Measurements on AlN (P63mc) at ambient pressure find a linear thermal expansion coefficient of 4.2 10⁻⁶/K (along c, 293 to 1073 K). Measurements on AlN (hexagonal, P63mc) at ambient pressure find a linear thermal expansion coefficient of 4 10⁻⁶/K (single crystal, whisker) and a linear thermal expansion coefficient of 5.3 10⁻⁶/K (in the basal plane). Measurements on AlN (wurtzite, P63mc) at ambient pressure find a heat capacity of 30.1 J/(mol K) (298 K). PBEsol predicts that AlN (P = 15 GPa) has a lowest optical phonon at the zone centre (negative if imaginary) of 234.8 cm⁻¹, a mean linear thermal expansion coefficient at 300 K of 1.822 10⁻⁶/K, a thermal expansion coefficient across the c axis at 300 K of 2.194 10⁻⁶/K, a thermal expansion coefficient along the c axis at 300 K of 1.078 10⁻⁶/K, a mean Grüneisen parameter at 300 K of 0.578 and a heat capacity at constant pressure at 300 K of 28.72 J/(mol K).

PBEsol predicts that ZnCd₃Te₄ (P4̄3m) has a mean linear thermal expansion coefficient at 300 K of 5.853 10⁻⁶/K, a mean Grüneisen parameter at 300 K of 0.626, a heat capacity at constant pressure at 300 K of 194.80 J/(mol K) and an entropy at 298.15 K of 366.24 J/(mol K).

PET-MAD, harmonic (on a structure that the potential relaxed and DFT didn't) predicts that LaNiCuGe₂ (I4̄m2) has a ratio of the lowest phonon gap's upper edge to its lower (1 if there is no gap) by a learned potential of 1, a zero-point energy by a learned potential of 26.3 meV per atom, a vibrational entropy at 298 K by a learned potential of 186.0 J/(mol K) and a harmonic heat capacity at 298 K by a learned potential of 119.5 J/(mol K).

PET-OMAD-S (machine-learned potential) gives Cu₂ZnGeTe₄ (I4̄2m) a lowest optical phonon at the zone centre (negative if imaginary) of 51.04 cm⁻¹, a mean linear thermal expansion coefficient at 300 K of 8.778 10⁻⁶/K, a mean Grüneisen parameter at 300 K of 0.955, a heat capacity at constant pressure at 300 K of 193.44 J/(mol K) and an entropy at 298.15 K of 328.64 J/(mol K).

Experiment gives NaCrO2 (R-3m) a standard entropy of 83.3 J/(mol K) (298 K). harmonic phonons (r2SCAN+U, with PBEsol+U's Born charges) gives O3-NaCrO₂ (R3̄m) a most imaginary phonon (negative, or 0 if there is none) by r2SCAN+U of 0 cm⁻¹, a top of the phonon spectrum by r2SCAN+U of 656 cm⁻¹, a mean phonon frequency by r2SCAN+U of 372 cm⁻¹, a ratio of the lowest phonon gap's upper edge to its lower (1 if there is no gap) by r2SCAN+U of 1.08, a zero-point energy by r2SCAN+U of 69.1 meV per atom and a vibrational entropy at 298 K by r2SCAN+U of 63.6 J/(mol K).

Measurements on Lu (P63/mmc) find a linear thermal expansion coefficient of 9.9 10⁻⁶/K (hcp, 298 K), a linear thermal expansion coefficient of 4.8 10⁻⁶/K (in the basal plane, 295 K, CRC Handbook rare-earth table), a linear thermal expansion coefficient of 20 10⁻⁶/K (along c, 293 K), a Grüneisen parameter of 1.15 (hcp) and a heat capacity of 26.9 J/(mol K) (298.15 K, evaluated compilation). PET-OMAD-S (machine-learned potential) gives Lu (P6₃/mmc) a lowest optical phonon at the zone centre (negative if imaginary) of 65.84 cm⁻¹, a mean linear thermal expansion coefficient at 300 K of 9.968 10⁻⁶/K, a thermal expansion coefficient across the c axis at 300 K of 8.381 10⁻⁶/K, a thermal expansion coefficient along the c axis at 300 K of 13.14 10⁻⁶/K, a mean Grüneisen parameter at 300 K of 0.942 and a heat capacity at constant pressure at 300 K of 24.80 J/(mol K).

In the lab, HfPd2Al (Fm-3m) shows a linear thermal expansion coefficient of 14 10⁻⁶/K (cubic Heusler, 293 to 723 K, high-temperature powder x-ray diffraction). PBEsol gives Heusler HfPd₂Al a lowest optical phonon at the zone centre (negative if imaginary) of 81.12 cm⁻¹, a mean linear thermal expansion coefficient at 300 K of 11.79 10⁻⁶/K, a mean Grüneisen parameter at 300 K of 2.444, a heat capacity at constant pressure at 300 K of 99.56 J/(mol K) and an entropy at 298.15 K of 164.76 J/(mol K).

PBEsol, quasi-harmonic to first order, at constant pressure, with the electrons' part, if any predicts that Mg4Rh7P6 (Im-3m) has a heat capacity at constant pressure at 300 K by PBEsol of 389 J/(mol K).

PBEsol, harmonic, at constant volume predicts that CaPtSn (Pnma) (element: Sn) has a harmonic heat capacity at 298 K by PBEsol of 72.3 J/(mol K).

PET-MAD, harmonic (on a structure that the potential relaxed and DFT didn't) predicts that RhZn₂ (Cmcm) has a ratio of the lowest phonon gap's upper edge to its lower (1 if there is no gap) by a learned potential of 1, a zero-point energy by a learned potential of 29.3 meV per atom, a vibrational entropy at 298 K by a learned potential of 101.7 J/(mol K) and a harmonic heat capacity at 298 K by a learned potential of 71.1 J/(mol K).

PBEsol predicts that TaIrCo2 (P4/mmm) has a lowest optical phonon at the zone centre (negative if imaginary) of 127.0 cm⁻¹, a mean linear thermal expansion coefficient at 300 K of 7.035 10⁻⁶/K, a mean Grüneisen parameter at 300 K of 2.011, a heat capacity at constant pressure at 300 K of 96.80 J/(mol K) and an entropy at 298.15 K of 123.32 J/(mol K).

a learned potential, harmonic, on a structure that the potential relaxed and DFT didn't gives Ti₄N₅ (I4/m) a ratio of the lowest phonon gap's upper edge to its lower (1 if there is no gap) by a learned potential of 1, a zero-point energy by a learned potential of 77.0 meV per atom and a vibrational entropy at 298 K by a learned potential of 130.5 J/(mol K).